Hg₃PbSSe₃ (P3m1, No. 156) by PBE0 (remark: doubtful) → theoretical smallest direct gap 1.379 eV
Cr₅KSe₈ (C2/m, No. 12) by r²SCAN → gap slope with pressure -43.1 meV/GPa, theoretical gap slope with log volume 2.14 eV, theoretical least direct gap slope with log volume 1.01 eV, log moment slope with log volume 0.39, hydrostatic bulk modulus 49.7 GPa
Ge₂Ir (Cmce, No. 64) by r²SCAN → states at Fermi level with spin-orbit coupling 0.34 per eV per atom
CdInSbTe (R3m, No. 160), Mg incorporated on the In sublattice, at the allowed chemical potentials that minimize its formation energy by r²SCAN+rVV10 with HSE06 band edges → formation energy with Fermi level in mid gap 0.69 eV
La2NiInO6 (P21/c) by r²SCAN+U shifted to the HSE06 gap → refractive index at long wavelengths 2.32, electronic permittivity 5.37, refractive index at 589 nm 2.64, birefringence at long wavelengths 0.266, birefringence at 589 nm 0.456, onset of direct absorption at 1 per μm 2.20 eV
PtSc₂Zn (Fm-3m, No. 225) by r²SCAN → absorption of a small sphere in water (400 to 700 nm) 23 μm²/μm³, absorption of a small sphere in water (700 to 1350 nm) 8.4 μm²/μm³
PdS₄Ti₂ (Fd-3m, No. 227) by r²SCAN → states at the Fermi level 0.22 per eV per atom
H₈KLaN₄ (C2/c, No. 15) by r²SCAN → distance to the next valence band 0.06 eV
TaNi2Se2S (P21/m) by r²SCAN+rVV10 → bulk modulus 46 GPa
Bi₂Ca₄S (I4/mmm, No. 139) by r²SCAN shifted to the HSE06 gap+SOC → theoretical onset above band gap 0.16 eV, onset of direct absorption at 10 per μm 1.44 eV, direct absorption at 589 nm 24 per μm, efficiency of an ideal solar cell 0.5 μm thick by direct absorption 20.3 %
BiSb3Te6 (Cm) by r²SCAN+rVV10 → theoretical least direct gap 0.37 eV, theoretical band gap with spin-orbit coupling 0.08 eV; vs lab value: BiSb3Te6 (alloy, R-3m): band gap = 0.17 eV (FTIR absorption edge)
monoclinic zirconium dioxide (P2₁/c, No. 14), complex of Sc incorporated on the Zr sublattice and a F interstitial defect by HSE (remark: Sc_Zr–F_i(0) can rearrange into a lower defect; the host may rearrange around Sc_Zr–F_i(0); Sc_Zr–F_i can rearrange into a lower defect; the host may rearrange around F_i(0); F_i can rearrange into a lower defect) → binding energy (positive if they attract) (between neutral defects) 0.98 eV
Co(0001) on ZnAl2O4(001) (spinel structure) by r²SCAN+rVV10 (remark: this method failed a lab check: a work of adhesion's change between two substrates) → work of separation 1.06 J/m², work of adhesion (at most twice the metal's surface energy) 1.06 J/m², contact angle 126 degrees
C₃₈H₃₄N₆ (P-1, No. 2) by r²SCAN+rVV10 → energy above hull 170 meV/atom, cohesive energy 5.15 eV/atom, density 1.33 g/cm³
Ba₂Ge₂Te₅ (Pna2₁, No. 33), I incorporated on the Te sublattice, position 4a, x/a = 0.08, y/b = 0.7, z/c = 0.55 by r²SCAN+rVV10 with HSE06 band edges → zero phonon line (hole capture at charge 0) 1.08 eV, relaxation energy (hole capture at charge 0) 0.26 eV, mean phonon energy (hole capture at charge 0) 13 meV, lower bound on the Huang Rhys factor (hole capture at charge 0) 20.5, classical barrier to nonradiative capture (hole capture at charge 0) 0.65 eV, emission peak if radiative (hole capture at charge 0) 0.82 eV
As₂Cd₂CsNa (P-3m1, No. 164) by r²SCAN → hole mass (harmonic mean over directions) 0.091 m_e
Ba4Nd2Cu6O13 (Fmmm) by r²SCAN → bulk modulus 109 GPa
C₈H₆N₂O₂ (P-1, No. 2) by r²SCAN+rVV10 → electrons per atom (filled shells, N 2p) 3.8, band centre from the valence band top (filled shells, N 2p) -4.50 eV
Nb2Mn3Al (Cmmm) by PBEsol+DMFT → largest lasting moment of a d shell in the paramagnet 1.069 μB, largest instantaneous moment of a d shell 2.260 μB, mass enhancement of the quasiparticles 2.155
MgRh₂W (Cmmm, No. 65) by r²SCAN → density of states within about 0.4 eV of the Fermi level 0.566 states/eV per atom
CsI₄K₂Na (P2/m, No. 10) by HISS → mean electron mass 0.35 m_e
Cl₈Na₃Pu (P2, No. 3) by r²SCAN+rVV10 → net moment 0.0 μB/atom
Al₃MnRu₄ (P4/mmm, No. 123) by r²SCAN → field gradient Vzz (Mn) 0.27 ×10²¹ V/m², field gradient's asymmetry (Mn) 0.50, quadrupole coupling size (Mn) 2.16 MHz, highest NQR line (Mn) 0.621 MHz, field gradient Vzz (Ru) 1.62 ×10²¹ V/m², field gradient's asymmetry (Ru) 0.76
alpha-quartz GeO2 (P3121) by HSE → theoretical band gap 5.5 eV; vs lab value: band gap = 6.6 eV (hexagonal, quartz type)